DFT results

r²SCAN+rVV10 predicts that Sr2VS4 (space group Pnn2) has a volume of 25.4 A^3/atom.
r2SCAN gives tetragonal Mo3B2 (space group P4/mbm) a volume of 11.4 A^3/atom.
optPBE-vdW gives orthorhombic TaAlB (space group Cmcm) a volume of 12.7 A^3/atom.
r²SCAN+rVV10 predicts that CoRu2Sb (space group Fm-3m) (+2% biaxial strain in the (111) plane) has a volume of 14.7 A^3/atom.
MACE-MPA-0 (machine-learned potential) predicts that tetragonal CuAuSn (space group I4/mmm) has a volume of 18.9 A^3/atom.
PET-OMAD-S (machine-learned potential) predicts that tetragonal Sc4PdAg3 (space group P4/mmm) has a volume of 18.8 A^3/atom.
SevenNet-l3i5 (machine-learned potential) predicts that tetragonal InPd6Te (space group P4/mmm) (under uniaxial strain of -1% in the [110] direction) has a volume of 16.8 A^3/atom.
r2SCAN gives BaSn2O3 (space group C2) a volume of 21.3 A^3/atom.
PET-OMAD-S (machine-learned potential) predicts that defect chalcopyrite HgAl2Se4 has a volume of 25.3 A^3/atom. Measurements on HgAl2Se4 (I-4) find a volume of 24.99 Å³/atom (diffraction).
r²SCAN+rVV10 predicts that triclinic Ba15MoP48 (space group P1) has a volume of 24.7 A^3/atom.
r2SCAN predicts that rhombohedral La5Zr3N8 (space group R-3m) has a volume of 15.6 A^3/atom.
r²SCAN-L predicts that cubic PdPt3Sn8 (space group Pm-3m) has a volume of 23.3 A^3/atom.
r²SCAN+rVV10 predicts that monoclinic MgGaAt5 (space group C2/m) has a volume of 40.8 A^3/atom.
HSE06 predicts that orthorhombic MgAsP (space group C222) (m/n superlattice, m = 2, n = 2) has a volume of 22.7 A^3/atom.
LDA predicts that monoclinic In2Te (space group C2/m) (biaxially strained by -1.5% in the (001) plane) has a volume of 28.0 A^3/atom.
r2SCAN predicts that Mg3IrGa3Ge2 (space group P-62m) has a volume of 17.5 A^3/atom.